Computed values

- lithium tantalate [Pnma]: GW (G0W0@r2SCAN) calculated energy band gap 4.7 eV; vs measured: LiTaO3 (near-stoichiometric ferroelectric LiTaO3, R3c): optical gap 4.7 eV (UV-visible-NIR absorption)
- C1 Ge3 Hf1 Nb1 Si2 [Cm]: MACE-MPA-0 (machine-learned potential) (remark: without LO-TO splitting) highest optical phonon frequency at Γ 526 1/cm
- Li2 Mg1 Se2 [P3̄m1]: r2SCAN+rVV10 bulk modulus K 49 GPa
- Cd7 S2 Se6 Zn1 [Pm], Ag_Cd defect (site 4 of 7), 1 in every 14 substituted: DFT (LDA) calculated maximum bandgap in the neighbourhood of the Fermi energy 0.246 eV, calculated E_LUMO − E_HOMO 0.000 eV
- 4H-silicon carbide, ruthenium diffusing interstitially, neutral: DFT-r2SCAN (remark: this method missed its lab check) (0 0 1) in-plane migration barrier 1.57 eV
- Co6 Ge1 Ni1 [Fm3̄m], double counting: fixed, bands: r2scan, kelvin: 600: r2SCAN+DMFT at 600 K with a fixed double counting proportion of states on the magnetic ions at the poorer edge of the DMFT band gap, defined as 0 if the gap is absent or set by a broad band 0.00 %
- C13H16BNO2 [C2/c]: r2SCAN+rVV10 elastic constant C46 0.2 GPa
- Cu2TeS3 [Cc]: DFT-r2SCAN electron band mass 0.69 m₀
- In3 Sc2 Se6 Y1 [C2/m]: r2SCAN+rVV10 (remark: without LO-TO splitting) highest optical phonon frequency at Γ 254 1/cm
- Bi2 Cr1 Mn1 O6 [P1]: r2SCAN+U magnitude of e²qQ/h at the Cr site 4.05 MHz, frequency of the uppermost Cr NQR line 2.14 MHz
- C₁₆H₁₁OCl [P1]: DFT-HSE06 calculated energy band gap 3.0 eV
- Sr2O(CN2) [R-3m]: DFT-HSE06 calculated smallest direct band-gap energy E_g,dir 5.07 eV, calculated band gap including spin-orbit coupling 4.90 eV
- C2 N4 O1 Y2 [C2/c]: DFT-r2SCAN ΔE_hull 46 meV/atom, cohesive energy 6.51 eV atom⁻¹, calculated density 4.27 g/cm^3
- Au6 Y2 Zn1 [P3̄m1]: DFT-r2SCAN interband imaginary permittivity ε″ at 3 eV 4.0, interband imaginary permittivity ε″ at 5 eV 8.2
- AlMn/HfSiO₄: DFT-r2SCAN (remark: a learned potential made the glass) separated-electrode WF 4.203 eV, W_sep (unrelaxed) 0.851 J/m^2
- BaSrMgSbAs [Cmc21]: r2SCAN and r2SCAN+rVV10 (remark: signs depend on the cell's orientation) bare electronic contribution to r33 0.09 pm/V, bare electronic contribution to r23 0.58 pm/V, bare electronic contribution to r42 0.55 pm/V, bare electronic contribution to r13 0.51 pm/V, bare electronic contribution to r51 0.51 pm/V
- Nd3 O7 Ta1 [C222₁]: DFT-r2SCAN Nd root mean square displacement (1D RMSD) at 0 K 0.032 angstrom, Ta root mean square displacement (1D RMSD) at 0 K 0.027 angstrom, O root mean square displacement (1D RMSD) at 0 K 0.058 angstrom
- Rh5 Si1 Zr2 [Pbam]: DFT-r2SCAN mean atomic volume 15 Å^3/atom
- InGaZnO4 [P2/m], Ga on Zn's site next to Hf on In's site, an ordered alloy: DFT-HSE06 (remark: shallow levels aren't counted) charge state stable across the entire band gap 2 e
- Ag2 Cd1 Se2 Si1 Te2 [Fmm2], at T = 300 K: r2SCAN+rVV10 cubic-to-harmonic force ratio in percent at classical thermal displacements 23, percent 4-phonon contribution to τ⁻¹ of heat-carrying phonons 31, percent of lattice heat conduction due to interband phonon tunneling 26
- Sr3MnSi2O8 [P-3m1]: r2SCAN+U Weiss temperature -12 K
- Be1 Br4 Ga1 K1 [P2₁/m]: r2SCAN+rVV10 ΔE_hull 56 meV/atom, cohesive energy 3.18 eV atom⁻¹, calculated density 3.62 g/cm^3
- Ti3VN4 [Pm-3m]: DFT-r2SCAN phonon free energy F_ph(50 K) 73 meV/atom, phonon free energy F_ph(100 K) 73 meV/atom, phonon free energy F_ph(200 K) 67 meV/atom, phonon free energy F_ph(298 K) 55 meV/atom, phonon free energy F_ph(600 K) -18 meV/atom, phonon free energy F_ph(1000 K) -169 meV/atom
- B4 Ni1 Sc1 [I4/mmm]: DFT-r2SCAN unscreened Drude plasma energy 2.74 eV, lowest bulk plasmon energy 21.08 eV, fraction of incident sunlight absorbed by an opaque specimen 48 %, T_lum (film thickness 10 nm) 27 %, hyperbolic bandwidth 0.00 eV, mean imaginary dielectric constant ε₂ due to interband transitions at wavelengths of 800 to 2500 nm 30
- LiTlNpF6 [P-31c]: DFT-r2SCAN total magnetic moment per atom 0.0 μB per atom
- Ag1 Pt2 S4 [P2/m], CB electrons: r2SCAN+SOC (remark: The undoped crystal's own electrons and holes change the coefficient by 10 μV/K or more up to 10¹⁸ per cm³ at 600 K and up to 10¹⁹ at 900 K, and the second set's often at heavier doping and lower temperature too. Those values hang on the gap, and on giving electrons and holes the same relaxation time. r2SCAN usually makes a gap too narrow. HSE06 gives these bands a gap of 1.12 eV) Seebeck coefficient S at T = 300 K and doping concentration 1e+18 cm⁻³ -433 uV/K, Seebeck coefficient S at T = 300 K and doping concentration 1e+19 cm⁻³ -244 uV/K, Seebeck coefficient S at T = 300 K and doping concentration 1e+20 cm⁻³ -103 uV/K, Seebeck coefficient S at T = 300 K and doping concentration 1e+21 cm⁻³ -39 uV/K
- TlCdAsCl6 [P312]: r2SCAN+rVV10 in-plane (ab) electron effective mass 1.6 m₀, conduction-band effective mass along c 0.88 m₀
- Cs2Rb3KBr6 [C2/m]: r2SCAN+rVV10 energy spacing of the two uppermost valence bands 0.00 eV
- glassy Zr₂₁.₈Si₇.₆Hf₅.₂O₅₈.₃N₇.₂: r2SCAN+rVV10 (remark: a learned potential made the glass) mass density (ρ) 5.458 g/cm^3, E-modulus 119.794 GPa, mean cation coordination number 5.751, average bond length d_avg 2.062 angstrom, per-atom formation energy -3.263 eV atom⁻¹
- Nd2Ir3Ge5 [Ibam]: DFT-r2SCAN reflectivity for light of wavelength 450 nm 43 %, reflectivity for light of wavelength 550 nm 42 %, reflectivity for light of wavelength 633 nm 44 %, reflectivity for light of wavelength 650 nm 44 %
- Y3Ir2PdSn3 [P-62m]: DFT-r2SCAN (remark: metallic, and in good metals electrons carry most of the heat) Pugh ratio (K/G) 2.33, longitudinal sound velocity 4.38 km s⁻¹, transverse sound velocity 2.29 km s⁻¹, mean sound velocity v_m 2.56 km s⁻¹, Θ_D 276 K, minimum lattice thermal conductivity κ_min 0.65 W/m·K
- In1 Rb3 S3 [C2/m]: r2SCAN+rVV10 phonon free energy F_ph(50 K) 23 meV/atom, phonon free energy F_ph(100 K) 16 meV/atom, phonon free energy F_ph(200 K) -12 meV/atom, phonon free energy F_ph(298 K) -51 meV/atom, phonon free energy F_ph(600 K) -214 meV/atom, phonon free energy F_ph(1000 K) -490 meV/atom